Calculated properties

When Fr2NaEuF6 [Fm-3m, no. 225] is calculated with r2SCAN, the electric field gradient V_zz at Fr is -0.24 ×10²¹ V/m², the EFG asymmetry (Fr) is 0.00, the electric field gradient V_zz at Na is -0.041 ×10²¹ V/m², the EFG asymmetry (Na) is 0.00, the absolute value of the nuclear quadrupole coupling constant of sodium is 0.102 MHz and the highest pure quadrupole resonance frequency of sodium is 0.051 MHz.
When the Ti5Si3–Si (111) interface, with Hf segregation is calculated with r2SCAN, the specific interface energy γ_i is 0.70 J m⁻².
We ran HSE06 on Ca3GeO [Pnma, no. 62] and found that its calculated electronic band gap is 0.7 eV. When Ca3GeO (Imma) is measured, the band gap is 0.8 eV (powder, diffuse reflectance).
We ran DD-RSH-CAM on C on O's site in wurtzite ZnO [P63mc] and found that its (+4/+3) CTL above the VBM is 1.70 eV, its (+4/+3) CTL below the CBM is 2.23 eV, its (+1/0) CTL above the VBM is 2.48 eV, its (+1/0) CTL below the CBM is 1.45 eV, its (0/-1) CTL above the VBM is 3.37 eV and its (0/-1) CTL below the CBM is 0.55 eV.
When ε-InSe [P-6m2, no. 187] ([1-100]–[0001] shear strain: +3.38%) is calculated with PET-OMAD-S+D3(BJ) (machine-learned potential) (remark: without LO-TO splitting), the ω_max(Γ) is 229 cm⁻¹. In experiments on unstrained InSe (P-6m2), the highest zone-centre phonon is 226 cm⁻¹ (Raman scattering).
When Ni2MnGe [Cmcm, no. 63] is calculated with r2SCAN, the volume-normalized absorption cross section of a small nanosphere in water (400–700 nm) is 15 μm²/μm³ and the volume-normalized absorption cross section of a small nanosphere in water (700–1350 nm) is 5.6 μm²/μm³.
When interstitial Cu in AgCuS [Pnma] is calculated with HSE06, the (+1/0) CTL above the VBM is 1.13 eV and the (+1/0) CTL below the CBM is 0.09 eV.
When Mg2CuAlTe4 [I-42m] is calculated with HSE06, the E_f is -0.8 eV per atom.
When antisite Ga on the Sc sublattice (GaSc) in Cu2ScGaO4 [P-3m1, no. 164] (in the growth regime where the defect forms most readily) is calculated with r²SCAN with HSE06 band edges, the defect formation energy with E_F halfway between the VBM and CBM is -0.10 eV.
We ran MACE-MPA-0 (machine-learned potential) on MgLaYO4 [Aem2, no. 39] and found that its E_f is -3.3 eV per atom.
When ZnIn2Te2Se2 [C2] is calculated with r²SCAN+rVV10 and r²SCAN, the stiffness coefficient c44 is 24.9 GPa, the stiffness coefficient c55 is 10.3 GPa, the stiffness coefficient c66 is 23.4 GPa, the stiffness coefficient c15 is -0.1 GPa, the stiffness coefficient c25 is -0.1 GPa and the stiffness coefficient c35 is 0.9 GPa.
When Rb2AgBiF6 [P21/c, no. 14] is calculated with r2SCAN, the effective mass of electrons is 0.85 mₑ.
We ran HSE06 on YIn3AlN5 [Imm2, no. 44] and found that its theoretical density is 5.950 g/cc, its mean nearest-neighbour distance is 2.103 Å, its length of lattice vector a is 3.487 Å, its b-axis lattice constant is 3.487 Å, its cell parameter along the c axis is 24.35 Å and its average of the 4 shortest interatomic distances from the Y site is 2.225 Å.
When ScCu2Ga2 [Immm, no. 71] is calculated with r2SCAN, the lightness in the CIE L*a*b* color space is 74, the CIELAB a* is 5, the b* is 4 and the C* (CIELAB color) is 6.
When Cd4BeSTe4 [R3m, no. 160] is calculated with HSE06, the calculated electronic band gap is 1.3 eV.
We ran r2SCAN on BaAuO2 [C2/m, no. 12] and found that its mean atomic volume is 23 Å³ per atom.
We ran r2SCAN on Pd2CuZn [P4/mmm, no. 123] and found that its interband part of Im ε(ω) at a photon energy of 3 eV is 9.9 and its interband part of Im ε(ω) at a photon energy of 5 eV is 5.5.
We ran r2SCAN on BaHfS3 [Pnma] and found that its bulk modulus is 80 GPa.
We ran HSE06 on Tl2InGaTe4 [I-42m, no. 121] and found that its calculated direct band gap is 1.02 eV. Measurements on Tl2InGaTe4 (alloy, I4/mcm) find a band gap of 0.88 eV (photocurrent spectrum).
We ran r²SCAN+rVV10 on Y5Se7 [C2/m, no. 12] and found that its Y 4d partial density of states at the Fermi level per eV per Y atom is 0.27 and its Se 4p partial density of states at the Fermi level per eV per Se atom is 0.023.
We ran r2SCAN on Hf8Al [I4/mmm, no. 139] and found that its 5d-projected electron count per Hf site in the occupied bands is 3.0, its Hf 5d-band center vs. E_F (occupied states) is -1.61 eV, its 3p-projected electron count per Al site in the occupied bands is 2.5 and its Al 3p-band center vs. E_F (occupied states) is -2.39 eV.
When BaAcInS4 [P21/m, no. 11] is calculated with r²SCAN+rVV10, the energy above the convex hull is 64 meV per atom, the cohesive energy (E_coh) is 4.89 eV per atom, the theoretical density is 5.10 g/cc and the formation energy E_f calculated with spin–orbit coupling (SOC) is -1.882 eV per atom.
We ran r²SCAN+rVV10 with HSE06 band edges on interstitial H in Ba2GeSb4S10 [P42/mbc] (in the growth that favours it most) (remark: further charges may be stable) and found that its defect formation energy with E_F halfway between the VBM and CBM is 0.81 eV.
When AgHgSbSe2 [P21/m, no. 11] is calculated with r²SCAN+rVV10, the hole mass 16° off the ab-plane normal is 0.18 mₑ, the b-axis hole mass m_h,b is 0.42 mₑ and the m_h* (16° from a) is 0.92 mₑ.